DFT results

BaRh2 (space group Fd-3m) | DFT-PBEsol | volume per atom 19.5 Å³/atom
Cs3SbF6 (space group I4) | r²SCAN+rVV10 | mass per unit volume 4.60 g cm⁻³ | formation energy ΔE_cp relative to the most competing phases 85 meV atom⁻¹ | cohesive energy per atom 3.85 eV per atom
AlB2-type ZrB2, biaxial ε_∥ = -2.4%, (11-20) plane | PET-OMat-S (machine-learned potential) | frequency of the lowest Γ-point optical mode (negative values denote imaginary frequencies) 464.8 1/cm
Ni6In2BiSb (space group Pmm2), biaxial ε_∥ = -1%, (100) plane | PET-OMat-S (machine-learned potential) | ΔE vs. the undeformed cell 1.739 meV atom⁻¹ | average in-plane stress (σ_xx + σ_yy)/2 (tensile > 0) -1.771 GPa
Li3Au2I5 (space group C222_1), gap: HSE06, wavelength: 589, thickness: 500 | an independent-particle absorption spectrum (r²SCAN+rVV10, shifted to HSE06's gap) | calculated blueshift of the optical absorption onset from the electronic band gap 0.40 eV | 589 nm refractive index 2.13 | birefringence at a wavelength of 589 nm 0.087
Fe3As (space group I-4) | DFT-r2SCAN | net spin moment 2.03 Bohr magnetons per atom
PtTiS2 (space group R-3m) | DFT-r2SCAN | mass per unit volume 7.29 g cm⁻³ | formation energy ΔE_cp relative to the most competing phases 226 meV atom⁻¹ | cohesive energy per atom 5.03 eV per atom | total DOS at the Fermi energy 0.71 per eV per atom
magnesium-doped GaP with a dopant concentration of 10^18.9 cm⁻³, annealed at 500 °C after growth at 1000 °C, an anion share of 0.2 and a hydrogen partial pressure of 10^−2 bar | VASP (PBEsol) | log10 hole carrier concentration (cm-3) 18.90 | decimal logarithm of the solubility in atoms per cubic centimetre 19.09 | supersaturation of the dopant -0.0878 eV
NbHfCN (space group P4/mmm) | PET-OMat-S (machine-learned potential) | frequency of the lowest Γ-point optical mode (negative values denote imaginary frequencies) 158.4 1/cm
ordered BaPTe0.5S2.5 (space group P-1) | r²SCAN+rVV10 | ΔH_f -1.28 eV per atom
calomel (HgCl) | DFT-r2SCAN | ΔH_f -0.71 eV per atom; vs experimental value: formation enthalpy -265.4 kJ/mol for Hg2Cl2 (calomel, 298.15 K)
Sr2XeO6 (space group P21/c) | DFT-PBE | net spin moment 0.00 Bohr magnetons per atom
Te2Br (space group P-1) | DFT-HSE06 | calculated minimum direct energy gap 0.93 eV
AgCl (space group P6_3mc) | DFT-PBEsol (remark: without LO-TO splitting) | highest Γ-point phonon frequency 211 1/cm; vs experimental value: AgCl (Fm-3m): highest zone-centre phonon 119 cm⁻¹ (25 K, far-infrared reflection)
MnSbF7 (space group Cmcm) | r²SCAN+U | net spin moment 0.00 Bohr magnetons per atom
Zr2TcOs (space group P4/mmm) | DFT-r2SCAN | ΔH_f -0.53 eV per atom
MoNi2B (space group Pnma) | DFT-r2SCAN (remark: the magnetic order is undecided) | maximum local magnetic moment 0.11 Bohr magnetons | magnetic polarization J 0.10 T | absolute value of the spin polarization at E_F 17 % | ferromagnetic stabilization energy relative to the lowest competing magnetic order 1 meV per magnetic atom
Hg3SbF6 (space group P-3m1) | r²SCAN+rVV10 | ΔH_f -1.79 eV per atom
(110) YCu4Al surface (space group Cmmm) | DFT-r2SCAN | surface energy per unit area 1.55 J/m²
Ti2VC3 (space group I4/mmm) | DFT-PBEsol | frequency of the lowest Γ-point optical mode (negative values denote imaginary frequencies) 258.6 1/cm | ρ_ph(300 K) in the ab plane 34.14 μΩ-cm | phonon resistivity ρ_ph parallel to c at T = 300 K 23.53 μΩ-cm | EPC constant λ 0.609 | conduction-electron mean free path at 300 K 4.570 nm
CsCl-type RhAl | r²SCAN+SOC | volume per atom 13.2 Å³/atom
(11-1) Al4Hf3S12 surface (space group C2/m) | r²SCAN+rVV10 | surface energy per unit area 0.78 J/m²
LiBi2SbO6 (space group C2/c) | DFT-HSE06 | ΔH_f -1.39 eV per atom
LuInGa2O6 (space group P-3m1), biaxial ε_∥ = -3%, (0001) plane | PET-OMat-S (machine-learned potential) | ΔE vs. the undeformed cell 18.64 meV atom⁻¹ | average in-plane stress (σ_xx + σ_yy)/2 (tensile > 0) -8.798 GPa
TlPd3 (space group I4/mmm), in the unit cell of NbPd3 | DFT-PBEsol | D(E) averaged from about 0.2 eV below to about 0.2 eV above E_F 0.508 states/eV per atom | mean Fermi speed 6.002 10⁵ m/s
CsCuF5 (space group Immm) | DFT-r2SCAN | maximum local magnetic moment 0.36 Bohr magnetons | magnetic polarization J 0.00 T
Cs2ZnS2 (space group Ibam) | DFT-r2SCAN | ΔH_f -1.26 eV per atom
BaPd2P4 (space group I4/mmm) | PBEsol, quasi-harmonic to first order | orientationally averaged linear TEC α at T = 300 K (GGA-PBEsol) 10.6 ppm/K | linear thermal expansivity α averaged from 300 K to 1000 K using the PBEsol functional 11.5 ppm/K | thermodynamic Gruneisen parameter γ_th from PBEsol at T = 300 K 1.68 | (∂P/∂T)_V at 300 K from PBEsol 3.21 MPa/K
V3S2 (space group R32) | DFT (LDA) | ΔH_f -0.72 eV per atom
hcp Mg (space group P6_3/mmc), biaxial ε_∥ = +1.5%, (0001) plane | DFT-PBEsol | lattice parameter a 3.229 angstrom | unit cell dimension c 5.105 angstrom | mass per unit volume 1.751 g cm⁻³ | nearest-neighbor distance averaged over all atoms 3.161 angstrom | shortest bond length from Mg to its first coordination sphere 3.161 angstrom | maximum distance from Mg to its first-shell neighbors 3.229 angstrom; vs experimental value: Mg (P63/mmc): a = 3.209, c = 5.21 Å (298 K, phase in as-cast Y-containing Mg-Ni-Cu alloy, XRD Rietveld refinement); unstrained Mg (P63/mmc): density 1.738 g/cm³ (at STP)
PbAs2O6 (space group P-31m) | DFT-PBE | C33 138.4 GPa | C44 40.11 GPa | Poisson's ratio from the Hill-averaged bulk and shear moduli 0.292 | longitudinal acoustic velocity (polycrystalline average) 5.414 km s⁻¹ | transverse sound velocity v_t of the polycrystalline aggregate 2.936 km s⁻¹ | θ_D from elastic constants 412.2 K
ferruccite (NaBF4) | DFT-r2SCAN | shear modulus 14 GPa